DFT results

r2SCAN gives Ga on the Zn site in Zn2La2AsSbO2 (P4mm) (6.25% Ga substitution) a length of lattice vector a of 4.175 Å, a c of 9.318 Å, a ⟨d⟩ from the doped site to its 8 NNs of 2.833 Å and a relative variation of the volume per atom of 0.297 %. r2SCAN gives GaYSiGe (P4/mmm) a length of lattice vector a of 4.236 Å, a c of 8.463 Å, a ρ_calc of 5.671 g/cc and an avg. NN distance rNN of 2.919 Å. AM05 gives the Ni-Ti-In compound Ni2TiIn (Fm-3m) a length of lattice vector a of 6.033 Å. In the lab, Ni2TiIn (Fm-3m) shows a = 6.099 Å (Cu2MnAl type). MS2 gives CdI2-type MnI2 a length of lattice vector a of 4.120 Å and a c of 7.212 Å. As measured, MnI2 (P-3m1) has a = 4.16 Å. r2SCAN gives Mg on the Ti site in C15 Co2Ti (Fd-3m) (1 in every 8 substituted) a length of lattice vector a of 6.586 Å, a ⟨d⟩ from the doped site to its 16 NNs of 2.778 Å and a relative variation of the volume per atom of 0.346 %. r2SCAN predicts that the barium silver arsenide BaAg2As2 (I4/mmm) (-0.8% [001] uniaxial strain) has a length of lattice vector a of 4.585 Å, a c of 11.17 Å, a ρ_calc of 7.114 g/cc, an avg. NN distance rNN of 2.830 Å, a minimum distance from Ba to its nearest neighbors of 3.492 Å and a largest Ba–ligand distance in the first coordination shell of 3.612 Å. In experiments on unstrained BaAg2As2 (I4/mmm), a = 4.603, c = 10.867 Å (295 K, diffraction). r2SCAN+D3(BJ) gives C12H10Cl2HgN2O4 (P-1) (pressure: 2 GPa) a length of lattice vector a of 3.631 Å, a unit-cell parameter b of 6.202 Å, a c of 14.22 Å, a ρ_calc of 2.777 g/cc, an avg. NN distance rNN of 1.262 Å and a minimum distance from N to its nearest neighbors of 1.326 Å. Experimentally, C12H10Cl2HgN2O4 (P-1) has a = 3.83, b = 6.563, c = 14.583 Å (single crystal, 298 K, single-crystal X-ray diffraction, on the paper's own axes). PBEsol gives a (010) thin film of Ti-V-Mo compound TiV6Mo5 (approx. thickness: 13 Å, orientation: {110} (parent cubic basis)) a length of lattice vector a of 4.298 Å, a unit-cell parameter b of 6.081 Å, an avg. NN distance rNN of 2.567 Å and a vertical distance between the top and bottom atoms of 10.71 Å. HSEsol gives ZnCs2Ge3Te8 (P2_12_12_1) a length of lattice vector a of 8.179 Å, a unit-cell parameter b of 13.127 Å and a c of 18.700 Å. In the lab, ZnCs2Ge3Te8 (P212121) shows a = 8.134, b = 13.114, c = 18.826 Å (293 K, diffraction, on the paper's own axes). r2SCAN gives the potassium sulfide KS8 (I-4m2) a length of lattice vector a of 6.984 Å, a c of 10.90 Å, a ρ_calc of 1.847 g/cc, an avg. NN distance rNN of 2.071 Å and a mean shortest distance from S to any other atom of 1.919 Å. r2SCAN gives wurtzite BAs (P63mc) (at 4 GPa) a length of lattice vector a of 3.337 Å, a c of 5.530 Å, a ρ_calc of 5.338 g/cc, an avg. NN distance rNN of 2.049 Å, a minimum distance from B to its nearest neighbors of 2.049 Å and a largest B–ligand distance in the first coordination shell of 2.068 Å. Experiment gives BAs (zincblende, F-43m) at ambient pressure a density of 5.22 g/cm³ (300 K). r2SCAN predicts that NiIn3 (P42/mnm) has a length of lattice vector a of 6.824 Å and a c of 7.255 Å. r2SCAN+rVV10 gives Sn2SSe3 (P-1) a length of lattice vector a of 6.658 Å, a unit-cell parameter b of 7.565 Å, a c of 7.566 Å, a ρ_calc of 5.398 g/cc and an avg. NN distance rNN of 2.647 Å. r2SCAN predicts that YNaSeTe (I2_12_12_1) ((001) biaxial strain, ε = -0.8%) has a length of lattice vector a of 7.443 Å, a unit-cell parameter b of 7.499 Å, a c of 9.777 Å, a ρ_calc of 3.876 g/cc, an avg. NN distance rNN of 2.823 Å and a minimum distance from Te to its nearest neighbors of 2.957 Å. r2SCAN predicts that Ge on the Mn site in B2 MnNi (1 in every 16 substituted) has a length of lattice vector a of 2.918 Å, a ⟨d⟩ from the doped site to its 8 NNs of 2.515 Å and a relative variation of the volume per atom of -0.089 %. HSE06 gives the ruthenium germanide Ru2Ge3 (P-4c2) (pressure: 12 GPa) a length of lattice vector a of 5.612 Å, a c of 9.029 Å, a ρ_calc of 9.811 g/cc, an avg. NN distance rNN of 2.355 Å, a minimum distance from Ge to its nearest neighbors of 2.331 Å and a largest Ge–ligand distance in the first coordination shell of 2.565 Å. In the lab, Ru2Ge3 (orthorhombic, Pbcn) at ambient pressure shows a density of 9.23 g/cm³. In the lab, Ru2Ge3 (tetragonal Ru2Si3 type, P-4c2) at ambient pressure shows a = 5.709 Å (x-ray diffraction).